Simulation summary

In experiments on LaAuO3 (Pbcm), the volume is 15.02 Å³/atom (diffraction). AM05 predicts that LaAuO3 (space group R-3c) has a V/N of 13.7 A^3/atom.
PET-OMAD-S (machine-learned potential) gives In2Ga2PSb3 (space group P3m1) (at 4 GPa) a V/N of 27.2 A^3/atom.
SevenNet-l3i5 (machine-learned potential) gives Cd4SiGe3P4As4 (space group P1, No. 1) a V/N of 24.4 A^3/atom.
PET-OMat-S (machine-learned potential) predicts that MoNbAs2 (space group Imm2, No. 44) has a V/N of 17.1 A^3/atom.
r2SCAN+U predicts that Mn5Zn3O8 (space group P63mc, No. 186) has a V/N of 12.8 A^3/atom.
r2SCAN predicts that Fe2Ac3Sb6 (space group P2/c, No. 13) has a V/N of 29.6 A^3/atom.
r2SCAN gives Au2ThSi2 (space group I4/mmm, No. 139) a V/N of 19.1 A^3/atom.
PET-OMAD-S (machine-learned potential) predicts that In3P2As (space group P-4m2, No. 115) (44% unlike-species pairs, P-4m2 ordering) has a V/N of 26.3 A^3/atom.
HSE06 gives BiLa2Te (space group Cmme, No. 67) (biaxial ε∥ = +0.75%, (001) plane) a V/N of 35.4 A^3/atom.
r2SCAN+U gives V2CuLiO6 (space group R3, No. 146) a V/N of 9.8 A^3/atom.
r2SCAN predicts that LaCoSi3 (space group Fmm2) has a V/N of 16.7 A^3/atom.
PBEsol predicts that SrPdNiZn (space group R3m) has a V/N of 20.4 A^3/atom.
r2SCAN+U+rVV10 gives CrAgKBr6 (space group P312, No. 149) a V/N of 30.9 A^3/atom.
HSE06 gives ScIrNiIn (space group F-43m) a V/N of 16.0 A^3/atom.
In experiments on Fe3Si (Fm-3m), the volume is 11.24 Å³/atom (diffraction). r2SCAN gives D03 Fe3Si a V/N of 11.1 A^3/atom.
LDA predicts that SrGa2S4 (space group I422) has a V/N of 22.0 A^3/atom.